Calculated properties

Crystal  Space group  System  Theory  Result  experiment
Rh3Te4  C2/m, no. 12  -  r2SCAN  isochoric heat capacity (50 K) 68.6 J/(mol K); isochoric heat capacity (100 K) 130.2 J/(mol K); isochoric heat capacity (200 K) 161.7 J/(mol K); isochoric heat capacity (298 K) 168.7 J/(mol K); isochoric heat capacity (600 K) 172.9 J/(mol K); isochoric heat capacity (1000 K) 174.3 J/(mol K)  -
ordered BeSn0.5Si0.5As2  I-4, no. 82  -  harmonic phonons in HSE06 (as a correction to r2SCAN's)  vibrational entropy at 298 K by HSE06 101.2 J/(mol K); harmonic heat capacity at 298 K by HSE06 84.0 J/(mol K); ratio of the lowest phonon gap's upper edge to its lower (1 if there is no gap) by HSE06 1.03; highest phonon at Γ without the LO shift by HSE06 561 cm⁻¹; most imaginary phonon (negative, or 0 if there is none) by HSE06 0 cm⁻¹; lowest optical phonon at Γ (negative if imaginary) by HSE06 101 cm⁻¹  -
Y3CuAg  Cmcm, no. 63  -  r2SCAN  energy above hull 40 meV/atom; cohesive energy 4.01 eV/atom; states at Fermi level 0.57 per eV per atom; unenhanced Sommerfeld coefficient 6.75 mJ/(mol K²); density 5.91 g/cm³  -
Ca5LaAu6  Cmmm  -  r2SCAN  energy above hull 34 meV/atom; cohesive energy 3.74 eV/atom; states at Fermi level 0.65 per eV per atom; unenhanced Sommerfeld coefficient 18.2 mJ/(mol K²); density 8.75 g/cm³; formation energy with spin-orbit coupling -0.838 eV/atom  -
LaNiAsO  P4/nmm, no. 129  -  r2SCAN  energy above hull 0.0 meV/atom; cohesive energy 5.62 eV/atom; states at Fermi level 0.38 per eV per atom; unenhanced Sommerfeld coefficient 3.56 mJ/(mol K²); density 6.87 g/cm³  -
Ta4MoFe  P4/mmm, no. 123  -  r2SCAN  energy above hull 17 meV/atom; cohesive energy 7.12 eV/atom; states at Fermi level 0.57 per eV per atom; unenhanced Sommerfeld coefficient 8.04 mJ/(mol K²); density 14.8 g/cm³; formation energy with spin-orbit coupling -0.108 eV/atom  -
MoBr4  C2/m, no. 12  uniaxially strained by -0.8% along [001]  PBEsol+DMFT  electronic heat capacity coefficient γ 24.295 mJ/(mol K²)  -
ferroelectric orthorhombic ZrO2  -  -  r2SCAN  volume at 300 K 11.51 Å³/atom; density at 300 K 5.92 g/cm³; static bulk modulus 206 GPa; bulk modulus at 0 K 199 GPa; bulk modulus at 300 K 194 GPa; heat capacity at constant pressure at 300 K 57.3 J/(mol K)  volume = 11.28 Å³/atom (diffraction); ZrO2 (P21/c): bulk modulus = 159 GPa (powder, 298 K, synchrotron X-ray diffraction under hydrostatic pressure); ZrO2 (phase not stated): density = 6.1 g/cm³ (ceramic, approximate value), heat capacity = 56.05 J/(mol K) (298 K)